DFT results

hexagonal LuAuGe [P6_3mc, no. 186], (0001)-plane biaxial strain: +1.5%
functional: PBEsol
cell parameter a: 4.447 Å
cell length c: 6.944 Å
density: 12.42 g/cm^3
mean nearest-neighbour distance: 2.736 Å
distance from gold to the closest atom in its first coordination shell: 2.647 Å
maximum distance from Au to its first-shell neighbors: 2.915 Å
measured: unstrained LuAuGe (P63mc): a = 4.378, c = 7.114 Å (diffraction)

fergusonite lanthanum orthoniobate [C2/c, no. 15]
functional: r²SCAN
cell parameter a: 7.373 Å
unit-cell edge length b: 11.54 Å
cell length c: 5.225 Å
density: 5.877 g/cm^3
mean nearest-neighbour distance: 1.974 Å
conventional unit cell angle β: 131.2 deg
measured: a = 7.358, b = 11.538, c = 5.213 Å (single crystal, single-crystal X-ray diffraction, on the paper's own axes), density 5.906 g/cm³ (monoclinic, powder, X-ray density, XRD unit cell)

CsCl-type PdCu
functional: PBEsol
cell parameter a: 2.961 Å
density: 10.87 g/cm^3
mean nearest-neighbour distance: 2.565 Å
distance from copper to the closest atom in its first coordination shell: 2.565 Å
maximum distance from Cu to its first-shell neighbors: 2.565 Å
measured: a = 2.988 Å

rock-salt cadmium monoxide
functional: r²SCAN
cell parameter a: 4.724 Å
density: 8.088 g/cm^3
mean nearest-neighbour distance: 2.362 Å
measured: a = 4.695 Å (298 K), density 8.15 g/cm³ (rock-salt)

rhombohedral PbSnSeTe [R3m, no. 160]
functional: PBEsol
cell parameter a: 4.380 Å
cell length c: 21.45 Å
density: 7.442 g/cm^3
mean nearest-neighbour distance: 3.047 Å

naquite (iron monosilicide), 1.5 GPa
functional: PBEsol
cell parameter a: 4.397 Å
density: 6.558 g/cm^3
mean nearest-neighbour distance: 2.257 Å
distance from iron to the closest atom in its first coordination shell: 2.257 Å
maximum distance from Fe to its first-shell neighbors: 2.697 Å
relative change in volume ΔV/V_0: -0.609 %
measured: FeSi (B20, P213) at ambient pressure: a = 4.489 Å (298 K); FeSi (ε (cubic), P213) at ambient pressure: density 6.2 g/cm³ (300 K)

trigonal CaCd2P2 [P-3m1, no. 164]
functional: r²SCAN
cell parameter a: 4.291 Å
cell length c: 7.047 Å
density: 4.829 g/cm^3
mean nearest-neighbour distance: 2.696 Å
shortest nearest-neighbor distance: 2.620 Å
measured: a = 4.277, c = 7.031 Å (CaAl2Si2 type, X-ray diffraction), density 4.87 g/cm³ (CaAl2Si2 type, X-ray density, X-ray diffraction)

ScZnInO4 [R3m]
functional: PBEsol
cell parameter a: 3.401 Å
cell length c: 26.43 Å

trigonal GeSSe [P3m1, no. 156]
functional: PBE+D3(BJ)
cell parameter a: 3.512 Å
cell length c: 5.841 Å
density: 4.889 g/cm^3
mean nearest-neighbour distance: 2.481 Å
measured: GeSSe (α): density 4 g/cm³

fluorite CdF2 [Fm-3m]
functional: PBEsol
cell parameter a: 5.376 Å
density: 6.428 g/cm^3
mean nearest-neighbour distance: 2.328 Å
measured: a = 5.39 Å (cF12), density 6.382 g/cm³ (293 K)

tetragonal InAlSb2 [P-4m2, no. 115], (001)-plane biaxial strain: -2.25%
functional: PBEsol
cell parameter a: 4.386 Å
cell length c: 6.473 Å
density: 5.138 g/cm^3
mean nearest-neighbour distance: 2.696 Å
distance from indium to the closest atom in its first coordination shell: 2.787 Å
maximum distance from In to its first-shell neighbors: 2.787 Å

rhombohedral Cd3Zn2Se5 [R3m, no. 160], (11-20)-plane biaxial strain: +1%
functional: r²SCAN
cell parameter a: 4.215 Å
cell length c: 52.47 Å
density: 5.378 g/cm^3
mean nearest-neighbour distance: 2.554 Å
distance from selenium to the closest atom in its first coordination shell: 2.457 Å
maximum distance from Se to its first-shell neighbors: 2.663 Å

cubic Mo3Ni3B [Fd-3m, no. 227]
functional: PBE
cell parameter a: 11.15 Å

MnCdO4 [Imma], at 9 GPa
functional: PBEsol
cell parameter a: 5.190 Å
unit-cell edge length b: 5.842 Å
cell length c: 9.661 Å
density: 5.246 g/cm^3
mean nearest-neighbour distance: 1.752 Å
⟨d_NN⟩ (Mn site, 6-fold coordination): 1.872 Å

hexagonal La2O2S [P-3m1], at 2 GPa
functional: PBEsol
cell parameter a: 3.998 Å
cell length c: 6.830 Å
density: 6.004 g/cm^3
mean nearest-neighbour distance: 2.512 Å
distance from lanthanum to the closest atom in its first coordination shell: 2.393 Å
maximum distance from La to its first-shell neighbors: 2.395 Å
measured: La2O2S (P-3m1) at ambient pressure: density 5.87 g/cm³ (293 K); La2O2S (hexagonal, P-3m1) at ambient pressure: a = 4.052, c = 6.946 Å (powder, XRD Rietveld refinement)

zinc-blende ZnSe [F-43m], at 1 GPa
functional: PBEsol
cell parameter a: 5.602 Å
density: 5.453 g/cm^3
mean nearest-neighbour distance: 2.426 Å
distance from zinc to the closest atom in its first coordination shell: 2.426 Å
maximum distance from Zn to its first-shell neighbors: 2.426 Å
relative change in volume ΔV/V_0: -1.450 %
measured: ZnSe (cubic, F-43m) at ambient pressure: a = 5.667 Å, density 5.262 g/cm³ (single crystal, 298 K)